Calculated properties

Y4PdAg (F-43m, cubic) was studied in r2SCAN, where its interstitial electron count per f.u. equals 0.43. PdNiIn2 (P4/mmm) was studied in PET-OMat-S (machine-learned potential), where its enthalpy of formation equals -0.29 eV per atom. Within r2SCAN+rVV10, Pt2Si(112)/ScRh3(110) is found to have a W_sep of 4.30 J/m2, a closest atomic contact across the interface of 2.35 angstrom and a work function of Pt2Si minus that of ScRh3 of 0.97 eV. NaInSi2O6 pyroxene was studied in r2SCAN, where its B_0 equals 110 GPa. In the lab, it shows a bulk modulus of 109 GPa (single crystal, single-crystal X-ray diffraction in a diamond anvil cell to 7.83 GPa). P-type carriers in 2H-ZnSe was studied in r2SCAN with spin–orbit coupling, where its (PF/τ)_max (300 K) equals 5.6 ×10¹⁰ W/(m K² s), its (PF/τ)_max (600 K) equals 18 ×10¹⁰ W/(m K² s) and its (PF/τ)_max (900 K) equals 38 ×10¹⁰ W/(m K² s). Within r2SCAN, Y4SiS3 (I4/mmm, tetragonal) is found to have a modulus of rigidity (G) of 59.3 GPa, an elastic modulus of 145 GPa, a Poisson's coefficient ν of 0.23, a ρ of 4.49 g cm⁻³, a bulk modulus of elasticity of 88.6 GPa and a universal anisotropic index of 0.75. Within HSE06, Pb2MnWO6 (Fm-3m, cubic) is found to have a max abs(m) in Mn atomic spheres of 4.20 μ_B. Within r2SCAN, CaBeGe (I41md, tetragonal) is found to have an atomic volume of 19.2 Å3/atom. Within Boltzmann equation in PET-MAD, on a structure that the potential relaxed and DFT didn't, Be4PtTe4 (P-43m, cubic) (temperature: 300) is found to have a mean phonon thermal conductivity κ_ph at 300 K from the Peierls-Boltzmann equation with a learned interatomic potential of 2.30 W m-1 K-1, a lattice contribution to the thermal conductivity at 300 K, maximum over all directions (Boltzmann transport, machine-learnt potential) of 2.30 W m-1 K-1, a lowest directional lattice thermal conductivity at 300 K from the Boltzmann transport equation with a machine-learning interatomic potential of 2.30 W m-1 K-1, a κ_L anisotropy (max/min) at 300 K from the phonon BTE with an ML potential of 1.00, a mean lattice contribution to the thermal conductivity at 300 K with all elements monoisotopic (Boltzmann equation, machine-learnt potential) of 2.37 W m-1 K-1 and a mode-averaged relative phonon linewidth ⟨Γ/ω⟩ (MLFF + BTE, 300 K) of 3.88 %. ordered Cd0.4Zn0.6S0.6Se0.4 (R3m, rhombohedral) was studied in r2SCAN, where its ρ equals 4.872 g cm⁻³, its nearest-neighbor distance averaged over all atoms equals 2.422 angstrom, its cell length a equals 3.991 angstrom, its c lattice constant equals 50.05 angstrom and its mean distance between the cadmium site and the 4 closest atoms equals 2.570 angstrom. RbHfZr4O2N4 (P-6m2) was studied in r2SCAN, for its lowest face, where its work function equals 2.64 eV. La3Rh2B2N3 (I4/mmm) was studied in r2SCAN, where its 5d orbital population per La atom (occupied states) equals 1.5, its occupied La 5d band center relative to the Fermi level equals -3.01 eV, its 4f orbital population per La atom (occupied states) equals 0.2, its occupied La 4f band center relative to the Fermi level equals -2.52 eV, its 4d orbital population per Rh atom (occupied states) equals 8.2 and its occupied Rh 4d band center relative to the Fermi level equals -2.95 eV.